formula & symmetry & case & observed & functional & remark & result \\
\hline
rock-salt CsI & - & - & CsI (CsCl type, Pm-3m): electronic permittivity 3.03; CsI (Pm-3m): refractive index 1.74 (infrared) & r2SCAN shifted to the HSE06 gap with spin–orbit coupling & - & refractive index in the long-wavelength limit 1.70; ε$_∞$ 2.88; index of refraction n for 589 nm light 1.74; reciprocal dispersive power 26; direct absorption onset at α = 1 μm⁻¹ 4.70 eV; computed excess of the optical onset over the energy gap 0.03 eV \\
tetragonal Ti$_3$Pd$_4$Sb$_4$ & I-42m & conduction-band electrons & - & r2SCAN with spin–orbit coupling & The undoped crystal's own electrons and holes change the coefficient by 10 μV/K or more up to 10¹⁸ per cm³ at 600 K and up to 10²⁰ at 900 K, and the second set's often at heavier doping and lower temperature too. Those values, of which some even have their sign reversed, hang on the gap, and on giving electrons and holes the same relaxation time & S at carrier concentration 1e+18 cm⁻³ and T = 300 K -623 μV K⁻¹; S at carrier concentration 1e+19 cm⁻³ and T = 300 K -426 μV K⁻¹; S at carrier concentration 1e+20 cm⁻³ and T = 300 K -239 μV K⁻¹; S at carrier concentration 1e+21 cm⁻³ and T = 300 K -96 μV K⁻¹ \\
rhombohedral PdNb$_3$S$_6$ & R-3 & - & - & r²SCAN & - & plasma frequency 3.31 eV; RMS Fermi velocity 3.26 ×10⁵ m/s; ρ·λ 15.2 ×10⁻¹⁶ Ω m²; ω$_p$,min 2.24 eV; maximum plasma frequency 3.73 eV; ρλ product along the best axis 12.2 ×10⁻¹⁶ Ω m² \\
Sr2CrMoO6 & C2/m & - & - & r2SCAN+U & - & E above hull 0.0 meV atom⁻¹; crystal density 5.77 g/cm3 \\
tetragonal FeCo$_2$Pd & P4mm & - & - & PET-OMat-S (machine-learned potential) & - & incompressibility 166 GPa \\
LiNbO3-type MgTiO3 & R3c & -1% biaxial strain in the (0001) plane & unstrained MgTiO3 (R-3): volume 10.26 Å³/atom (diffraction) & HSE06 & - & average volume per atom 10 Å^3/atom \\
orthorhombic Pd$_5$Ga$_2$Ge & Pbam & - & - & r²SCAN & - & C$_{abs}$/V of a small sphere in water (400–700 nm) 21 μm²/μm³; C$_{abs}$/V of a small sphere in water (700–1350 nm) 6.1 μm²/μm³ \\
orthorhombic TiBrCl$_2$ & Amm2 & - & - & r2SCAN+U+rVV10 & - & average volume per atom 26 Å^3/atom \\
Bi (01-12)/Mg$_2$Sn (110) stack & - & - & - & r2SCAN+rVV10 & this method failed a lab check: work of separation & work of separation per unit area 0.79 J/m² \\
monoclinic C$_{12}$H$_{15}$Cl$_3$NO$_5$P & P2$_1$ & - & - & r2SCAN+rVV10 & - & effective mass of holes in the b direction 12 m_e \\
CuZn (110) deposited on rock salt-structured NaCl (001) & - & - & - & r2SCAN+rVV10 & this method failed a lab check: a work of adhesion's change between two substrates & interface separation energy 0.31 J/m²; min(W$_{sep}$, 2γ_metal) 0.31 J/m²; equilibrium contact angle 144 deg \\
Pnma NiSi(001) on F-43m ZnSe(110) & - & - & - & r2SCAN+rVV10 & this method failed a lab check: work of separation & work of separation per unit area 1.04 J/m² \\
C4H8ClN3O & P21/c & - & - & r2SCAN+rVV10 & - & average QTAIM atomic volume of C 6.7 Å³; average QTAIM atomic volume of H 4.7 Å³; average QTAIM atomic volume of O 19.6 Å³; average QTAIM atomic volume of N 14.1 Å³; average QTAIM atomic volume of Cl 33.2 Å³ \\
3R-MoSeS & R3m & Se on Mo's site, in the growth that favours it most & - & r2SCAN+rVV10 with HSE06 band edges & - & formation energy (charge +2, Fermi level at VBM) 4.44 eV; formation energy (charge +1, Fermi level at VBM) 3.54 eV; formation energy (charge 0, Fermi level at VBM) 3.45 eV; formation energy (charge -1, Fermi level at VBM) 4.04 eV; formation energy (charge -2, Fermi level at VBM) 5.15 eV; formation energy (charge -3, Fermi level at VBM) 7.05 eV \\
MnTaTe4 & C2/m & - & - & r2SCAN+rVV10 & - & PDOS(E$_F$) of manganese 3d orbitals per eV per atom of Mn 0.23; PDOS(E$_F$) of tantalum 5d orbitals per eV per atom of Ta 0.63; PDOS(E$_F$) of tellurium 5s orbitals per eV per atom of Te 0.009; PDOS(E$_F$) of tellurium 5p orbitals per eV per atom of Te 0.31 \\
hexagonal CaGa$_2$P$_2$ & P6$_3$/mmc & P-site As (As$_{P}$), in the growth that favours it most & - & r2SCAN with HSE06 band edges & - & formation energy (charge 0, Fermi level at VBM) 0.04 eV \\